Computed values

r2SCAN meta-GGA run on Ta3S5 (P1) finished: calculated E_gap with SO coupling = 0.00 eV
r²SCAN+U run on Cr2La2RaO7 (I4/mmm, #139) finished: energy separation to the next valence band of the same spin = 0.00 eV
HSE06 hybrid DFT run on Bi5GaBa2 (I4mm, #107), Sn-for-Bi substitution (12-fold site), 1-in-20 replacement (remark: doubtful: it includes the strain energy of another functional's geometry) finished: substitution energy E_sub = -0.28 eV
r²SCAN+rVV10 run on BiInS3 (Ama2) finished: me* = 0.36 m_e
r²SCAN+rVV10 run on C6H6N2O2 (P2_1/c, #14) finished: cell volume per atom = 8.7 Å^3/atom [experimental value: volume = 10.03 Å³/atom (298 K, diffraction)]
r²SCAN with HSE06 band edges run on SmOF (R-3m, #166), vacancy on the O sublattice (remark: further charges may be stable; 4f levels left out) finished: (2+/+) double donor level above the valence band = 3.77 eV, (2+/+) double donor level below the conduction band = 2.47 eV, (+/0) donor level above the valence band = 4.52 eV, (+/0) donor level below the conduction band = 1.72 eV, (0/-) acceptor level above the valence band = 5.54 eV, (0/-) acceptor level below the conduction band = 0.70 eV
B3LYP run on GaIn4NAs4 (I-4, #82), neutral In-on-As antisite, periodic cell with 30 atoms finished: calculated electronic gap between occupied and empty levels = 0.083 eV
r²SCAN+rVV10 run on Os2MnO8 (P-1, #2) finished: formation energy = -1.21 eV per atom
r2SCAN meta-GGA run on InMgIO6 (P-31c, #163) finished: Bader volume averaged over Mg sites = 5.2 Å3, Bader volume averaged over In sites = 11.5 Å3, Bader volume averaged over I sites = 8.3 Å3, Bader volume averaged over O sites = 13.6 Å3
r²SCAN with HSE06 band edges run on CaP (P-62m, #189), C-for-P substitution, 2e site (0, 0, 0.3) finished: ZPL position for hole capture by a center of charge -1 = 0.79 eV, relaxation energy for hole capture in charge state -1 = 0.34 eV, avg. phonon energy (h⁺ capture at q = -1) = 39 meV, lower-bound Huang-Rhys factor for capture of a hole by the defect with charge -1 = 8.6, classical barrier for nonradiative hole capture in charge state -1 = 0.15 eV, luminescence peak if a centre of charge -1 captures a hole radiatively = 0.46 eV
r²SCAN+rVV10 with HSE06 band edges run on Ga4CdSb4Se (R3m, #160), vacancy on the Se sublattice finished: ZPL position for hole capture by a center of charge -1 = 0.64 eV, relaxation energy for hole capture in charge state -1 = 0.30 eV, avg. phonon energy (h⁺ capture at q = -1) = 9 meV, lower-bound Huang-Rhys factor for capture of a hole by the defect with charge -1 = 32.2, classical barrier for nonradiative hole capture in charge state -1 = 0.09 eV, luminescence peak if a centre of charge -1 captures a hole radiatively = 0.33 eV
HSE06 + SOC run on scheelite-type TcAgO4, electrons as charge carriers finished: Seebeck coefficient (1e+18 cm⁻³ doping, 600 K) = -672 μV/K, Seebeck coefficient (1e+19 cm⁻³ doping, 600 K) = -474 μV/K, Seebeck coefficient (1e+20 cm⁻³ doping, 600 K) = -278 μV/K, Seebeck coefficient (1e+21 cm⁻³ doping, 600 K) = -99 μV/K
r²SCAN+rVV10 with HSE06 band edges run on ZnSiSb2 (I-42d), interstitial Si, in the growth that favours it most finished: charge-state +2 formation energy (EF at the VB maximum) = 2.43 eV, charge-state +1 formation energy (EF at the VB maximum) = 2.83 eV, charge-state 0 formation energy (EF at the VB maximum) = 3.25 eV, charge-state -1 formation energy (EF at the VB maximum) = 4.00 eV, charge-state -2 formation energy (EF at the VB maximum) = 4.79 eV
r2SCAN meta-GGA run on Al2ZnSe2S2 (Pm, #6) finished: convex hull distance ΔE_hull = 60 meV/atom, E_coh = 3.84 eV per atom, crystal density = 3.51 g cm⁻³
r2SCAN meta-GGA run on amorphous Fe59B24Ni17 (remark: a learned potential made the glass) finished: volumetric mass density = 7.48 g cm⁻³
r²SCAN+rVV10 run on KNH2SeO3 (P21/c) finished: hole effective mass along [010] = 10 m_e, hole mass 2° off [101] = 13 m_e, hole mass 5° off [10−1] = 40 m_e
r²SCAN+U run on SnNiTeO6(0001) slab (P-31c, #163), top layer half a plane of Sn, then 3 O finished: E_surf = 1.60 J m⁻²
r2SCAN meta-GGA run on zircon-type HfSiO4 finished: Hf 5d orbital occupancy per atom = 1.6, normalized first moment of the occupied Hf 5d projected density of states about the VBM = -3.49 eV, Si 3p orbital occupancy per atom = 0.8, normalized first moment of the occupied Si 3p projected density of states about the VBM = -4.18 eV, O 2p orbital occupancy per atom = 5.0, normalized first moment of the occupied O 2p projected density of states about the VBM = -2.61 eV
r²SCAN+U run on Mn7Si3O14 (P2_1, #4) finished: electron effective mass along [010] = 14 m_e
r2SCAN meta-GGA run on largely disordered RhTi gate electrode on a-HfO2, with 2 O/nm² at the interface (remark: a learned potential made the glass; this method failed its lab check) finished: effective work function (EWF) = 4.133 eV
r²SCAN+rVV10 run on spinel MgTm2Se4(110) slab, top layer half a plane of Tm, then Se (remark: 4f levels left out) finished: filled surface-state position with respect to the VB maximum = 0.97 eV, scalar surface stress ½ Tr f (positive if tensile) = 0.7 N/m
r2SCAN meta-GGA run on Ir3Hf2Mg (P4/mmm, #123) finished: rigidity modulus = 79.1 GPa, modulus of elasticity = 206 GPa, Poisson's ratio = 0.30, crystal density = 15.9 g cm⁻³, bulk modulus B = 176 GPa, universal anisotropic index = 0.35
HSE06 hybrid DFT run on RbPbIO6 (P312) finished: cell volume per atom = 18.0 Å^3/atom
r2SCAN meta-GGA run on WMgS4 (P2/c, #13) finished: frequency of the lowest Γ-point optical mode (negative values denote imaginary frequencies) = 30.92 cm^-1